Computed values

Q: What does r2SCAN-L give for Mg3ZnO4 (P-6m2)?
A: The volume per atom is 11.1 Å^3/atom.

Task: estimate the r²SCAN result for Ni3Sn2Se2 (R-3m).
Answer: N(EF) 0.52 per eV per atom

Task: estimate the r2SCAN+rVV10 result for trigonal W₂MoTe₄Se₂ (P3m1, trigonal).
Answer: CBM effective mass 0.46 m_0

Q: What does r²SCAN give for Y2AuSi (P21/m)?
A: The 4d-projected local density of states at the Fermi level per eV per yttrium atom is 1.10, the 5d-projected local density of states at the Fermi level per eV per gold atom is 0.066 and the 3p-projected local density of states at the Fermi level per eV per silicon atom is 0.19.

Q: What does HSE06 give for tetragonal BaAg₂Si₂ (I4/mmm, tetragonal) ((110) biaxial strain, ε = -1%)?
A: The calculated band gap is 0.00 eV.

Task: estimate the r2SCAN+rVV10 with HSE06 band edges result for the PbS(100) (Fm3̄m)/CdSnAs₂(100) (I4̄2d) interface.
Answer: valence-band offset (PbS minus CdSnAs₂) 0.72 eV

Task: estimate the HSE06 result for a pair made of carbon substituting for oxygen and strontium substituting for zirconium in monoclinic ZrO₂ (remark: C_O–Sr_Zr(+4) is lower with its parts further apart; the host may rearrange around C_O–Sr_Zr(+4); C_O–Sr_Zr(+4) may not be converged).
Answer: magnetic moment (q = +4) 0 μ_B

Q: What does HSE06 give for monoclinic CaMnSi₂O₆ (C2/c, monoclinic)?
A: The volume per atom is 11.7 Å^3/atom.
In experiments on it, the volume is 11.48 Å³/atom (diffraction).

Task: estimate the r2SCAN+rVV10 result for Fm-3m Co2FeAl(111) on C2/m As2Te3(100) (remark: this method failed a lab check: work of separation).
Answer: W_sep 3.37 J/m²

Task: estimate the r²SCAN result for monoclinic Cu₃Ag (C2/m, monoclinic).
Answer: E_form 0.09 eV/atom

Task: estimate the r²SCAN result for cubic CeNi (Fd3̄m, cubic) (NSP calculation).
Answer: E_form -0.39 eV/atom
Measurements on CeNi (Cmcm) find a formation enthalpy of -60.6 kJ/mol, or -0.314 eV/atom (298 K, high temperature calorimetry).

Task: estimate the r2SCAN+rVV10 result for P-4m2 Ga2AsP(100) [zincblende (110)] on Pnma Sb2S3(101), fit 3.
Answer: W_sep 0.334 J/m², minimum interfacial distance 2.51 Å and interfacial dipole shift 0.583 eV

Task: estimate the r2SCAN+rVV10 result for tetragonal Ga₂SbP (P4̄m2, tetragonal).
Answer: principal component of the electric field gradient at the gallium site -0.87 ×10²¹ V/m², Ga quadrupolar asymmetry parameter ηQ 0.24, size of the Ga NMR quadrupolar coupling CQ 3.61 MHz, maximum gallium nuclear quadrupole resonance (NQR) frequency 1.82 MHz, principal component of the electric field gradient at the antimony site 4.67 ×10²¹ V/m² and Sb quadrupolar asymmetry parameter ηQ 0.00

Task: estimate the r²SCAN result for Er2Ta3Ir15 (P4/mmm).
Answer: compression modulus 294 GPa

Task: estimate the r2SCAN+D3(BJ) result for triclinic C₄H₁₀Br₂CuN₁₀ (P1̄, triclinic) (under 2 GPa pressure).
Answer: unit-cell parameter a 4.986 Å, b-axis length 6.206 Å, cell parameter along the c axis 8.877 Å, crystallographic density Dx 2.659 g/cm³, average nearest-neighbor distance ⟨dNN⟩ 1.287 Å and smallest first-neighbour distance of hydrogen 1.018 Å
Measurements on C4H10Br2CuN10 (P-1) find a = 5.222, b = 6.508, c = 9.117 Å (295 K, X-ray powder diffraction, on the paper's own axes).

Q: What does HSE06 give for trigonal Cs₃HoNb₂O₈ (P3̄m1, trigonal) (remark: 4f levels left out)?
A: The calculated minimum direct band gap is 6.13 eV.

Q: What does HSE06 give for monoclinic Ba₂NbN₃ (C2/c, monoclinic)?
A: The calculated minimum direct band gap is 2.95 eV and the calculated band-gap energy (incl. SOC) is 2.93 eV.

Task: estimate the r²SCAN result for rhombohedral Na₄PbCe₃S₈ (R3̄m, rhombohedral).
Answer: average Bader volume of Na 9.7 Å³, average Bader volume of Pb 23.9 Å³, average Bader volume of Ce 19.7 Å³ and average Bader volume of S 33.9 Å³

Q: What does PBEsol with spin–orbit coupling give for L12 ZrPt₃?
A: The electron–phonon coupling constant λ is 0.06, the Σλ_ν/λ for the three lowest phonon branches (ν = 1–3) is 26 %, the superconducting transition temperature is 0.00 K, the Tc (anisotropic) is 0.00 K, the electronic specific heat coefficient γ including electron-phonon enhancement is 1.2 mJ/(K² mol of formula units) and the DOS at EF summed over both spin channels is 0.12 per eV per atom.

Task: estimate the HSE06 with spin–orbit coupling result for InBi (P4/nmm).
Answer: Sa (undoped, 300 K) 36 μV K⁻¹, Sa (undoped, 600 K) 43 μV K⁻¹, Sa (undoped, 900 K) 40 μV K⁻¹, intrinsic Scc(300 K) 35 μV K⁻¹, intrinsic Scc(600 K) 50 μV K⁻¹ and intrinsic Scc(900 K) 53 μV K⁻¹

Task: estimate the GGA-PBEsol result for niobium substituting for hafnium (site 4 of 4) in monoclinic Hf₇TiC₈ (C2/m, monoclinic) (site fraction 1/14).
Answer: substitutional energy 0.43 eV

Task: estimate the r2SCAN+rVV10 result for CsBiIn2Cl6 (R3).
Answer: basal-plane hole effective mass 3.4 m_0 and c-axis hole mass mh,c 18 m_0

Q: What does PBEsol+DMFT give for tetragonal MnCu₄Hg₅ (P4/mmm, tetragonal) ((001) biaxial strain, ε = -2.4%)?
A: The largest lasting magnetic moment of any d shell in the paramagnetic regime is 3.584 μ_B and the largest instantaneous d-shell moment m_inst is 3.683 μ_B.

Task: estimate the r²SCAN result for monoclinic Cu₄AuZn (P2₁/m, monoclinic).
Answer: plasma energy 7.67 eV, rms electron group velocity at EF 10.3 ×10⁵ m/s, ρ0λ product 8.84 ×10⁻¹⁶ Ω m², ωp,min 6.83 eV, Drude plasma energy (maximum over directions) 8.57 eV and ρλ along the most favorable axis 7.39 ×10⁻¹⁶ Ω m²